DFT results

r2SCAN predicts that Bi2 O8 Ta1 Y1 (Cmmm) has a states at the Fermi level of 0.23 per eV per atom. r2SCAN+rVV10 gives Cd1 Mg2 Te4 Zn1 (Cm) a net magnetic moment of 0.00 μB/atom. HSE06 gives β-Ag₃VO₄ a highest vibration at Γ, without the longitudinal shift, in HSE06 of 836 cm⁻¹, a strength of the strongest infrared line in HSE06 of 3308 km/mol per formula unit, a strength per volume of all the infrared lines in HSE06 of 45.51 km/mol per Å³, a share of the strongest infrared line in the strength of all, in HSE06 of 58 % and a frequency of the strongest infrared line in HSE06 of 744 cm⁻¹. Measurements on Ag3VO4 (C2/c) find a highest zone-centre phonon of 822 cm⁻¹ (powder, 295 K, Raman spectroscopy). PBEsol+DMFT predicts that Ni substituting for Cr (site 3 of 4) in TlCr3Se5 (P-1) (1 in 12) has a largest lasting moment of a d shell in the paramagnet of 3.141 μB and a largest instantaneous moment of a d shell of 3.376 μB. r2SCAN+U+rVV10 gives CoC4O4·4H2O (C2/c) an energy above hull of 148 meV/atom and a density of 2.12 g/cm³. r2SCAN shifted to the HSE06 gap predicts that MgMnN2 (R-3m) has a calculated onset above band gap of 0.16 eV, an onset of direct absorption at 10 per μm of 2.47 eV, a direct absorption at 589 nm of 0.46 per μm and an efficiency of an ideal solar cell 0.5 μm thick by direct absorption of 18.9 %. r2SCAN predicts that Al2 As1 Cu1 Se2(116) (I4̄m2) (Al2 As1 Cu1 Se2 termination above Al2 As1 Cu1 Se2) has an outer atoms move out from slab middle (Al) of -0.55 Å, an outer atoms move out from slab middle (As) of 0.21 Å and an outer atoms move out from slab middle (Cu) of -0.59 Å. PBEsol+DMFT predicts that Fe5 Pd2 Pt1 (Cmmm) has a largest lasting moment of a d shell in the paramagnet of 2.607 μB and a largest instantaneous moment of a d shell of 2.816 μB.